Calculated properties

Compound	Symmetry	Case	Theory	Remark	Result	measured
FeTe3O7Cl	P2_1/c, No. 14	-	r²SCAN+U+rVV10	-	E(VB) − E(VB−1) in the spin channel of the valence-band maximum 0.00 eV	-
CrAlPt2O8	Immm, No. 71	-	r²SCAN+U	-	E_form -1.59 eV atom⁻¹	-
MnCsF4 (1 1 0) surface	P4/n, No. 85	terminated by F over F and CsMn, from the bulk band edges	r²SCAN+U	-	surface ionization energy 6.39 eV	-
Ca2ScSbO6	P21/c	-	r2SCAN	-	shortest Sb–O bond length 1.98 Å; shortest Sc–O bond length 2.09 Å; shortest Ca–O bond length 2.34 Å	-
OsSi4P4	P1, No. 1	+1.5% uniaxial strain along [010]	LDA	-	theoretical bandgap 1.37 eV	-
Ga2Cu3Y	P6_3/mmc, No. 194	-	r2SCAN	-	imaginary dielectric function ε2 (interband only) at 0.5 eV 58; imaginary dielectric function ε2 (interband only) at 0.75 eV 54; imaginary dielectric function ε2 (interband only) at 1 eV 34; imaginary dielectric function ε2 (interband only) at 1.25 eV 24; imaginary dielectric function ε2 (interband only) at 1.5 eV 17; imaginary dielectric function ε2 (interband only) at 2 eV 13	-
InP (indium monophosphide)	-	-	RPBE	without LO-TO splitting	highest-frequency Γ mode without LO–TO splitting 276 1/cm	highest zone-centre phonon 308.2 cm⁻¹ (zincblende, 4.2 K, quoted from earlier work)
CuNi2Ti	Pmmn, No. 59	-	r2SCAN	-	electron–phonon coupling constant λ 0.23; relative contribution of the three lowest phonon branches to λ 21 %; superconducting critical temperature Tc 0.00 K; anisotropic Tc 0.00 K; γ (with electron-phonon mass enhancement) 5.6 mJ/(K² mol of formula units); N_↑(EF) + N_↓(EF) 0.49 per eV per atom	-
Pd2SrAs2 (1 0 3) surface	I4/mmm, No. 139	-	PBEsol	-	work function Φ 3.82 eV	-
Rh4LuB4	I4_1/acd, No. 142	-	r2SCAN	-	optical reflectivity R at 450 nm 53 %; optical reflectivity R at 550 nm 53 %; optical reflectivity R at 633 nm 52 %; optical reflectivity R at 650 nm 52 %	-
K2Zn(CN)4	Fd-3m	-	HSE06	-	cell parameter a 12.637 Å	a = 12.54 Å (spinel)
Pt2Y2Si	C2/c, No. 15	-	r2SCAN	-	unscreened intraband plasma energy 2.60 eV; minimum unscreened ħω_p over polarizations 2.06 eV; lowest volume plasmon energy Ep 14.79 eV; solar absorptance αs (opaque) 44 %; luminous transmittance of a 10 nm thick film 32 %; width of the hyperbolic region 0.00 eV	-
Lu2SrS4	Pnma, No. 62	-	r2SCAN	-	Pugh's ductility index (B/G) 1.77; P-wave velocity VP 4.62 km s⁻¹; transverse sound velocity 2.62 km s⁻¹; Debye velocity 2.92 km s⁻¹; θ_Debye 303 K; κ_min 0.67 W/m·K	-
Rb4CdPu3O12	Im-3m	-	r²SCAN+U	-	magnetic moment 0.00 Bohr magnetons per atom	-
AuCuPd14	Amm2, No. 38	-	r²SCAN with spin–orbit coupling	-	anisotropy constant K 0.20 MJ/m³; magnetic anisotropy energy (MAE) 0.021 meV per magnetic atom; spin-only magnetisation 0.25 T	-
Cs6HF5	C2/m	-	r²SCAN+rVV10	-	shortest Cs–F bond length 2.93 Å; shortest Cs–H bond length 3.05 Å	-
Al7NiY2	I4_1md, No. 109	-	r2SCAN	-	mean atomic volume 18.7 Å3/atom	-
BiLa4Te7	P-4m2, No. 115	neutral point defect Va_Te (site 1 of 5), 24-atom cell, from the pure elements	HSE06	doubtful: it includes the strain energy of another functional's geometry	formation enthalpy 2.15 eV	-
ordered Rb0.5Na0.5LiSe	P4mm, No. 99	-	PBEsol	-	reciprocal of the direction-averaged inverse hole effective mass 0.896 m0; Hill shear modulus 12.48 GPa; VRH Young's modulus 31.65 GPa; C11 54.50 GPa; C12 5.37 GPa	-
CsNdS2	P63/mmc	at 300 K	r²SCAN+rVV10	-	median free path of the heat carriers 23 nm; v_median of heat-carrying phonons 2.0 km s⁻¹; κ-weighted median phonon relaxation time 14 ps	-
La4Bi2AsTe	P2/m	-	r²SCAN+rVV10	-	elastic tensor component C46 20.6 GPa	-
Al3AgCu4La2	P-4m2, No. 115	-	r2SCAN	-	mean Bader atomic volume of lanthanum 22.4 Å^3; mean Bader atomic volume of copper 21.3 Å^3; mean Bader atomic volume of silver 20.9 Å^3; mean Bader atomic volume of aluminum 13.1 Å^3	-
delafossite CuLaO2	-	+2.4% biaxial strain in the (0001) plane	PET-OMAD-S (machine-learned potential)	-	softest optical mode frequency at q = 0 (negative if unstable) 71.53 1/cm	-
NiAuSi2	P-3m1	-	r2SCAN	-	D(EF) with spin-orbit interaction 0.36 per eV per atom	-
Au6YLa5	Immm, No. 71	-	r2SCAN	-	D(EF) with spin-orbit interaction 0.65 per eV per atom	-
cubic LaH2(111) on a cubic Ba3SnO(111) substrate	-	-	r²SCAN+rVV10	-	work of separation 1.15 J/m²; shortest distance across the interface 2.26 Å; Φ(LaH2) − Φ(Ba3SnO) 0.16 eV	-
a-S0.52Sb0.34In0.14	-	-	r²SCAN+rVV10	a learned potential made the glass	density ρ 4.646 g/cm^3; Young's modulus (Y) 31.750 GPa; average coordination number 3.117; average nearest-neighbor bond length 2.609 Å; per-atom formation energy -0.295 eV atom⁻¹	-
RuTi3	Fm-3m, No. 225	at 10 GPa	r2SCAN	-	cell parameter a 6.198 Å; density ρ 6.827 g/cm^3; avg. NN distance rNN 2.684 Å; shortest Ti nearest-neighbour distance 2.684 Å; longest Ti bond length in the first coordination shell 2.684 Å; relative volume change -5.628 %	-
BiSn4Ba	Immm, No. 71	-	r2SCAN	-	D(EF) with spin-orbit interaction 0.52 per eV per atom	-
FeFrF6	R-3, No. 148	-	r2SCAN	-	softest optical mode frequency at q = 0 (negative if unstable) 61.46 1/cm	-
GdPdPtIn	P63mc	-	r2SCAN	-	shortest Pt–In bond length 2.75 Å; shortest Pd–In bond length 2.76 Å; shortest Gd–Pt bond length 3.02 Å	-
HfPdIn2	P4/mmm	-	PET-MAD-S 1.6 (machine-learned potential)	-	softest optical mode frequency at q = 0 (negative if unstable) 81.53 1/cm	-